First-principles data

In the lab, unstrained SiO2 (phase not stated) shows a band gap of 9.0 eV (300 K). r2SCAN predicts that β-cristobalite SiO2 (space group #122) ((001)-plane biaxial strain: +2.25%) has a calculated band gap of 6.39 eV. r2SCAN gives Ni2HgIn9 (space group #191) a calculated band gap of 0.00 eV. HSE06 predicts that BiTaO3S (space group #63) has a calculated band gap of 1.33 eV. an optimally tuned hybrid with spin-orbit coupling predicts that Li3CuS2 (space group Ibam) has a calculated band gap of 3.99 eV. HSE06 predicts that CdZnSi2Sb4 (space group I-4) has a calculated band gap of 1.04 eV. In experiments on unstrained ZnTe (F-43m), the band gap is 2.26 eV (298 K). PBE0 gives ZnTe (space group F-43m) (+1% biaxial strain in the (001) plane) a calculated band gap of 2.80 eV. HSE06@PBE predicts that MgS (space group Fm-3m) (on the lattice of MgSe) has a calculated band gap of 3.53 eV. r2SCAN gives Ba5Zn2Ga3Pb (space group #187) a calculated band gap of 0.00 eV. PBEsol gives Ni3OsAl4 (space group #229) a calculated band gap of 0.00 eV. Measurements on BP (F-43m) find a band gap of 2.0 eV (300 K). B3LYP gives wurtzite BP (space group #186) a calculated band gap of 2.48 eV. r²SCAN+rVV10 gives Hg2SiTe4 (space group #82) a calculated band gap of 0.88 eV. r²SCAN+rVV10 predicts that K2Mn4GeSe3 (space group #38) has a calculated band gap of 0.87 eV. PBE predicts that orthorhombic SrZrO3 (space group #62) has a calculated band gap of 3.73 eV. r2SCAN predicts that LiNi2Sn (space group #225) has a calculated band gap of 0.00 eV. DD-r²SCANH with spin-orbit coupling gives Tl4BSe3Cl (space group #160) a calculated band gap of 1.98 eV. r²SCAN+rVV10 gives Fr2TeI4Br2 (space group #139) a calculated band gap of 1.53 eV. r2SCAN predicts that KAlS2 (space group #122) has a calculated band gap of 4.41 eV. r2SCAN gives Cs2NiAs2 (space group #63) a calculated band gap of 0.61 eV. r²SCAN+rVV10 gives Li2AgBi (space group F-43m) a calculated band gap of 0.00 eV. HSE06 predicts that ZnMn2O3 (space group #115) has a calculated band gap of 1.84 eV. HSE06 predicts that CsSbO(OH)4 (space group #2) has a calculated band gap of 5.44 eV. In experiments on Mg0.5Zn0.5O (alloy), the band gap is 4.5 eV (film, metastable solid solution). HSE06@PBE gives MgZnO2 (space group R-3m) a calculated band gap of 4.47 eV. DD-r²SCANH with spin-orbit coupling gives CsLiWO4 (space group #20) a calculated band gap of 8.46 eV. PBE gives Sn2GeSi5 (space group Cmm2) (remark: doubtful: the gap is so narrow that the bands may be crossed or inverted) a calculated band gap of 0.14 eV. evGW0 gives SrOsCdH6 (space group F-43m) a calculated band gap of 3.81 eV. DD-r²SCANH with spin-orbit coupling gives K2NaAlAs2 (space group #72) a calculated band gap of 2.42 eV. PBE predicts that SnGe3Si2N8 (space group Pm) (-0.5% uniaxial strain along [100]) has a calculated band gap of 2.23 eV. HSE06+D3 predicts that Mg2P2Se6 (space group R-3) has a calculated band gap of 3.00 eV. HSE06 predicts that CsSrAs (space group P4/nmm) has a calculated band gap of 1.72 eV. Experimentally, unstrained ZnSe (F-43m) has a band gap of 2.82 eV. GW (G0W0 from PBE) gives zincblende ZnSe (uniaxially strained by +1% along [001]) a calculated band gap of 2.33 eV. HSE06 gives LiBa2AgH6 (space group P4/mmm) a calculated band gap of 1.17 eV. HSE06 gives Mg2BeN2 (space group #72) a calculated band gap of 4.52 eV.